Simulation summary

| Crystal | Symmetry | System | experiment | Method | Remark | Result |
|---|---|---|---|---|---|---|
| Zn2Ge3O8 | C2/m | - | - | r2SCAN | - | vibrational frequency with the highest IR intensity 433 cm⁻¹; band strength A of the most intense IR absorption 2562 km/mol; total infrared absorption intensity 8284 km/mol; maximum polar LO phonon wavenumber 761 cm⁻¹ |
| Rb2PaAt6 | Fm-3m | - | - | r2SCAN+rVV10 | - | distance to the convex hull 0.0 meV per atom; theoretical density 6.26 g cm⁻³; ΔH_f (incl. SOC) -1.063 eV/atom |
| CeGeI6 | C2/m | - | - | r2SCAN+rVV10 | - | calculated smallest direct gap including spin–orbit coupling (SOC) 0.56 eV |
| SrInMoF6 | P-31c | - | - | r2SCAN+U | - | bulk modulus K 25 GPa |
| C17H15IO2S | P-1 | - | - | r2SCAN + spin-orbit coupling | - | spin-orbit-induced spin splitting in the valence band 0.00 meV; spin-splitting parameter α of the valence band 0.00 eV Å; spin splitting of the conduction band 0.00 meV; k-linear conduction-band spin-splitting coefficient 0.00 eV Å |
| ordered GaSe0.75S0.25 | P63mc | ε_biax = +2.4% in the (0001) plane | - | r2SCAN+D3(BJ) | - | E(ε) − E(0) 10.51 meV per atom; average of the two in-plane principal stresses (tension taken as positive) 2.833 GPa |
| YSc2Rh4Zn | R-3m | - | - | r2SCAN | - | d_NN(Sc–Rh) 2.57 Å; d_NN(Rh–Zn) 2.68 Å; d_NN(Y–Rh) 2.81 Å |
| Hf2Si on Si(001), with segregated Sb | - | - | - | r2SCAN with HSE06 band edges | this method failed its lab check | Φ_Bn 0.26 eV; Φ_Bp 0.86 eV |
| AmI2·2H2O | C2/c | - | - | r2SCAN shifted to the HSE06 gap | - | calculated onset–gap separation (E_onset − E_gap) 0.69 eV; direct absorption onset at α = 10 μm⁻¹ 3.35 eV; absorption coefficient at 589 nm from direct transitions 0.00 per μm; limiting efficiency of a 0.5-micrometre-thick solar cell based on the direct absorption spectrum 3.3 % |
| Fe7Ni | Pmmm | ε_biax = -0.75% in the (001) plane | - | HSE06 | - | net magnetization 2.65 Bohr magnetons per atom |
| Ni7Pt3 | C2/m | - | - | HSE06 | - | calculated energy band gap 0.00 eV |
| PdPtAg2 | P63/mmc | - | - | r2SCAN | - | ω_p 6.44 eV; rms electron group velocity at E_F 7.65 ×10⁵ m/s; product of electrical resistivity ρ and carrier mean free path λ 9.62 ×10⁻¹⁶ Ω m²; minimum plasma frequency 4.93 eV; largest intraband plasma frequency 7.08 eV; best-axis ρλ 7.78 ×10⁻¹⁶ Ω m² |
| HfAuIn | Cmcm | - | - | TM | - | ΔE_f -0.32 eV/atom |
| rutile MgF2 | P42/mnm | rutile-type starting structure | volume = 10.87 Å³/atom (diffraction) | PET-MAD-S 1.6+D3(BJ) (machine-learned potential) | - | cell volume per atom 10.7 A^3/atom |
| Ge(TeO3)2 | P21/c | - | - | HSEsol | - | calculated E_g^dir 5.46 eV; calculated band gap including spin-orbit coupling 5.29 eV; theoretical density 5.30 g cm⁻³; decomposition energy ΔE_d (compound minus competing phases) -4 meV per atom |
| GdMnNi4 | F-43m | - | - | r2SCAN | - | shear modulus G 58 GPa; modulus of elasticity in tension 154 GPa |